Experimental results

## C9H10ClN3O (P-1, 48 atoms per cell, 293 K, diffraction)
Lab-measured results
unit cell volume: 476.3 Å³, or 9.92 Å³ per atom

## Fe3P2H6O11 (Pbcn, Z = 4, diffraction)
Lab-measured results
unit cell volume: 822.2 Å³, or 9.34 Å³ per atom

## MgSiO3 (orthorhombic distorted perovskite, Pnma, 20 atoms per cell, single crystal, 300 K, single-crystal XRD in DAC)
Lab-measured results
unit cell volume: 162.3 Å³, or 8.12 Å³ per atom

## Cs2NaBiF6 (Fm-3m, 40 atoms per cell, diffraction)
Lab-measured results
unit cell volume: 776.2 Å³, or 19.40 Å³ per atom

## UAs (NaCl type, Fm-3m, 8 atoms per cell)
Lab-measured results
unit cell volume: 192.8 Å³, or 24.10 Å³ per atom

## C11H8BrN3O (P-1, 48 atoms per cell, 173 K, diffraction)
Lab-measured results
unit cell volume: 524.6 Å³, or 10.93 Å³ per atom

## C10H9NOS (P-1, 44 atoms per cell, 100 K, diffraction)
Lab-measured results
unit cell volume: 423.6 Å³, or 9.63 Å³ per atom

## CsSrF3 (Pm-3m, 5 atoms per cell)
Lab-measured results
unit cell volume: 107.2 Å³, or 21.43 Å³ per atom

## Cu3BiSe2ClO8 (Pmmn, Z = 2, diffraction)
Lab-measured results
unit cell volume: 441.8 Å³, or 14.73 Å³ per atom

## PtTe (R-3m, hexagonal axes, 12 atoms per cell, single crystal, 200 K, single-crystal X-ray diffraction)
Lab-measured results
unit cell volume: 267.9 Å³, or 22.33 Å³ per atom

## Fe2GeO4 (Fd-3m, Z = 8, 8 K, synchrotron X-ray powder diffraction)
Lab-measured results
unit cell volume: 593.8 Å³, or 10.60 Å³ per atom

## GaPO4 (C2221, Z = 4, powder, diffraction)
Lab-measured results
unit cell volume: 334.6 Å³, or 13.94 Å³ per atom

## ThO2 (fluorite, Fm-3m, 12 atoms per cell, powder, 293 K, X-ray diffraction)
Lab-measured results
unit cell volume: 175.5 Å³, or 14.63 Å³ per atom

## Hg3Cl4O (P213, 32 atoms per cell, diffraction)
Lab-measured results
unit cell volume: 794 Å³, or 24.81 Å³ per atom

## Ba7Fe6CuF34 (C2/m, Z = 2, diffraction)
Lab-measured results
unit cell volume: 1433 Å³, or 14.93 Å³ per atom

## Ba(GaH)2 (P-3m1, Z = 1)
Lab-measured results
unit cell volume: 87.01 Å³, or 17.40 Å³ per atom

## Fe21W2C6 (Cr23C6 type, Fm-3m, 116 atoms per cell)
Lab-measured results
unit cell volume: 1171 Å³, or 10.09 Å³ per atom

## Li2ThAs2O8 (P21/c, 52 atoms per cell, 293 K, diffraction)
Lab-measured results
unit cell volume: 682.2 Å³, or 13.12 Å³ per atom

## La9Ti7O27 (R-3c, hexagonal axes, Z = 6, 293 K, diffraction)
Lab-measured results
unit cell volume: 3175 Å³, or 12.31 Å³ per atom

## BeCl2 (P3221, Z = 9, diffraction)
Lab-measured results
unit cell volume: 964.8 Å³, or 35.73 Å³ per atom

## MnP2H6C2O6 (P-1, 34 atoms per cell, 298 K, diffraction)
Lab-measured results
unit cell volume: 326.8 Å³, or 9.61 Å³ per atom

## BaMn2As2 (tetragonal ThCr2Si2-type, I4/mmm, 10 atoms per cell, single crystal, 293 K, single-crystal x-ray diffraction)
Lab-measured results
unit cell volume: 234.1 Å³, or 23.41 Å³ per atom

## Al4Si2C5 (15R, R-3m, hexagonal axes, Z = 3, X-ray diffraction)
Lab-measured results
unit cell volume: 367.1 Å³, or 11.12 Å³ per atom

## NdBi2BrO4 (P4/mmm, 8 atoms per cell, diffraction)
Lab-measured results
unit cell volume: 142.2 Å³, or 17.78 Å³ per atom